## β′-AgMg, at a pressure of 10 GPa
GGA-PBEsol results
electronic density of states near the Fermi level (within about 0.2 eV): 0.266 states/eV per atom
avg. Fermi velocity v_F: 13.09 10⁵ m/s
ħω_p (directional average): 8.811 eV
direction-averaged ρλ: 8.675 10⁻¹⁶ Ω m²

## TiTaZrAl5 in P4/mmm
GGA-PBEsol results
electronic density of states near the Fermi level (within about 0.2 eV): 0.389 states/eV per atom

## Heusler Co2MnSi in Fm-3m, No. 225
DFT-LDA results
remark: doubtful
electronic density of states near the Fermi level (within about 0.2 eV): 0.344 states/eV per atom
avg. Fermi velocity v_F: 4.655 10⁵ m/s
spin polarisation of the electronic states near the Fermi level: 66.52 %

## cubic ZrN in Fm-3m, No. 225, constrained to the TiN lattice
GGA-PBE results
electronic density of states near the Fermi level (within about 0.2 eV): 0.251 states/eV per atom
avg. Fermi velocity v_F: 12.53 10⁵ m/s

## rocksalt TaC in Fm-3m, No. 225
vdW-DF-cx results
electronic density of states near the Fermi level (within about 0.2 eV): 0.314 states/eV per atom
avg. Fermi velocity v_F: 9.628 10⁵ m/s

## trigonal GaAuPAs in P3m1, No. 156, constrained to the InGaPAs lattice
r²SCAN results
electronic density of states near the Fermi level (within about 0.2 eV): 0.773 states/eV per atom
avg. Fermi velocity v_F: 4.062 10⁵ m/s

## tetragonal Au2Y in I4/mmm, No. 139
GGA-PBEsol results
electronic density of states near the Fermi level (within about 0.2 eV): 0.361 states/eV per atom
avg. Fermi velocity v_F: 6.461 10⁵ m/s
Voigt–Reuss–Hill shear modulus: 42.76 GPa
modulus of elasticity (Hill average): 114.2 GPa
elastic tensor component C11: 141.4 GPa
elastic tensor component C12: 99.83 GPa

## β-LiAl in Fd-3m
DFT-LDA results
electronic density of states near the Fermi level (within about 0.2 eV): 0.173 states/eV per atom
avg. Fermi velocity v_F: 5.474 10⁵ m/s

## VSe in P63/mmc
r²SCAN results
remark: not the ground state
electronic density of states near the Fermi level (within about 0.2 eV): 0.090 states/eV per atom
spin polarisation of the electronic states near the Fermi level: 30.98 %
largest local magnetic moment (spin contribution): 2.581 Bohr magnetons

## rhombohedral VTiC2(10-10) slab in R-3m, No. 166, 5.2 Å thick
GGA-PBE results
electronic density of states near the Fermi level (within about 0.2 eV): 0.589 states/eV per atom

## monoclinic NbTaPdSe6 in Cm, No. 8, +1.5% biaxial strain in (001), no Poisson relaxation
r2SCAN+rVV10 results
electronic density of states near the Fermi level (within about 0.2 eV): 0.155 states/eV per atom
E_strained − E_unstrained: 3.431 meV/atom
mean in-plane stress (negative in compression): 1.521 GPa

## ZrS in P4/nmm
DFT-LDA results
electronic density of states near the Fermi level (within about 0.2 eV): 0.667 states/eV per atom

## bcc Nb, at a pressure of 5 GPa
GGA-PBEsol results
electronic density of states near the Fermi level (within about 0.2 eV): 1.428 states/eV per atom
avg. Fermi velocity v_F: 5.911 10⁵ m/s
ħω_p (directional average): 9.665 eV
direction-averaged ρλ: 3.753 10⁻¹⁶ Ω m²
experimental value: Nb (Im-3m) at ambient pressure: plasma energy = 7.91 eV (from infrared Drude fit, optical), product of resistivity and mean free path = 3.72 10⁻¹⁶ Ω m² (the material constant of Mayadas et al.)

## hcp Cd
RPBE+D3 results
remark: doubtful
electronic density of states near the Fermi level (within about 0.2 eV): 0.294 states/eV per atom

## fcc Al, +1% biaxial strain in (110), no Poisson relaxation
GGA-PBE results
electronic density of states near the Fermi level (within about 0.2 eV): 0.409 states/eV per atom
avg. Fermi velocity v_F: 14.40 10⁵ m/s
ħω_p (directional average): 12.40 eV
direction-averaged ρλ: 5.082 10⁻¹⁶ Ω m²
experimental value: unstrained Al (Fm-3m): plasma energy = 12.3 eV (Drude fit to optical data), product of resistivity and mean free path = 7.6 10⁻¹⁶ Ω m² (single crystal, by Fuchs' model, residual resistivity against thickness)